beta-SnSe [Cmcm] | r2SCAN+rVV10 | mh* along c: 0.068 mₑ | mh* along a: 0.12 mₑ | hole effective mass along [010]: 0.48 mₑ [experiment: SnSe (orthorhombic Pnma (layered, black-phosphorus-like)): hole mass = 0.2 m_e (Shubnikov-de Haas oscillations); SnSe (orthorhombic Pnma layered): hole mass = 0.16 m_e (single crystal, along c, 20 K, ARPES)]
orthorhombic HfNb2Sb [No. 63] | r2SCAN | shear modulus μ: 46.6 GPa | Young modulus: 127 GPa | lateral contraction ratio ν: 0.36 | ρ_calc: 10.1 g/cc | bulk modulus −V(∂P/∂V): 152 GPa | universal anisotropic index: 1.6
rhombohedral VTe2 (vanadium ditelluride) [No. 160], P = 1.5 GPa | r2SCAN+D3(BJ) | atomic volume: 24.6 Å³ per atom [experiment: VTe2 (C2/m) at ambient pressure: volume = 24.47 Å³/atom (diffraction)]
BaCu5Ga2 [Immm] | r2SCAN | reflectance (λ = 450 nm): 55 % | reflectance (λ = 550 nm): 69 % | reflectance (λ = 633 nm): 79 % | reflectance (λ = 650 nm): 80 %
orthorhombic Ca5Ga3 [No. 69], Na substitutional on Ca (4-fold site), site fraction 1/20 | r2SCAN+SOC (remark: doubtful: it includes the strain energy of another functional's geometry) | substitution energy: 0.62 eV
Fe2RuBe2Si3 [P4/mmm] | r2SCAN | ρ_calc: 6.33 g/cc | formation energy ΔEcp relative to the most competing phases: 83 meV atom⁻¹ | atomisation energy per atom: 4.98 eV/atom | DOS at the Fermi level: 0.05 per eV per atom
tetragonal Cs2RbF3 [No. 139] | r2SCAN shifted to the HSE06 gap | photon energy at which the direct absorption coefficient reaches 1 μm⁻¹: 7.61 eV | theoretical absorption onset relative to the band gap: 0.40 eV | photon energy at which the direct absorption coefficient reaches 10 μm⁻¹: 8.39 eV | α_dir(589 nm): 0.00 per μm | theoretical maximum power conversion efficiency of a 0.5 μm thick solar cell from direct absorption: 0.0 %
orthorhombic Zr3BBi [No. 63] | r2SCAN | Vzz at the B nucleus: 0.26 ×10²¹ V/m² | EFG asymmetry parameter η at the B site: 0.20 | magnitude of e²qQ/h at the B site: 0.259 MHz | highest-frequency B NQR line: 0.131 MHz | Vzz at the Bi nucleus: 12.3 ×10²¹ V/m² | EFG asymmetry parameter η at the Bi site: 0.38